YPt3(100) [Pm-3m]/NaI(100) [Fm-3m] interface by r2SCAN+rVV10 -> minimum atom–atom distance between film and substrate 2.81 Å
hexagonal YGaO3 (#185), at 300 K by r2SCAN -> 100 × F_cubic/F_harmonic at classical thermal displacements 15, percentage share of four-phonon interactions in the scattering of heat-conducting phonons 4, coherences' conductivity κC as a percentage of total lattice thermal conductivity 7
monoclinic Y5SiSe5 (#12) by r2SCAN+rVV10 -> real part ε1 of the complex permittivity for 633 nm light 4.9, imaginary part of the dielectric function at 633 nm 5.9
Heusler ScCu2In (#225), +2% biaxial strain in the (001) plane by r2SCAN+D3(BJ)-ATM+SOC -> average volume per atom 16.1 Å^3/atom; vs experimental value: unstrained ScCu2In (Fm-3m): volume 16.09 Å³/atom (diffraction)
Ba5Ru2O9(O2) (C2/c) by r2SCAN -> ρ 6.34 g/cm3, decomposition energy ΔEd (compound minus competing phases) -27 meV per atom, energy of cohesion 5.27 eV atom⁻¹
tetragonal Ni5AlP (#123), slab: large by RPBE (remark: +0.83 eV on another face) -> RPBE adsorption energy difference E_ads(C) − E_ads(O) 2.17 eV
Sr3Bi2Se6 (R-3m) by rev-vdW-DF2 -> lowest optical phonon frequency at Γ (imaginary shown as negative) 25.95 1/cm
rhombohedral PbV2O7 (#167) by r2SCAN+U -> formation energy -1.93 eV atom⁻¹
Ca2CoTiO6 (P21/c) by r2SCAN+U -> ΔE to next VB (same spin) 0.00 eV
hexagonal La3Co3Sb (#176), Ge-on-Sb substitution (GeSb), 1 in 4 by PET-OMat-S (machine-learned potential) -> ΔE_sub 1.04 eV
(0001)-oriented rhombohedral YZnPO surface (#166), terminated by Zn over P, from the bulk band edges by HSE06 -> surface electron affinity χ 2.48 eV
monoclinic YCBr (#12) by rev-vdW-DF2 -> average volume per atom 21.4 Å^3/atom
rhombohedral Cs2Ca2TeO6 (#148) by r2SCAN -> incompressibility 64 GPa
orthorhombic CsPbBr3 (#63) by HSE06 -> calculated band gap 3.61 eV
Ba2NpO5 (C2/c) by r2SCAN -> electron DOS effective mass 7.8 m_e, effective DOS Nc (T = 300 K) 5.4e+20 cm^-3, energy separation to the next conduction band of the same spin 0.05 eV, effective hole mass for density of states calculations 36 m_e, effective DOS Nv (T = 300 K) 5.5e+21 cm^-3, ΔE to next VB (same spin) 0.71 eV
orthorhombic Ho3GaO6 (#36) by r2SCAN -> valence-band separation Ev1 − Ev2 0.10 eV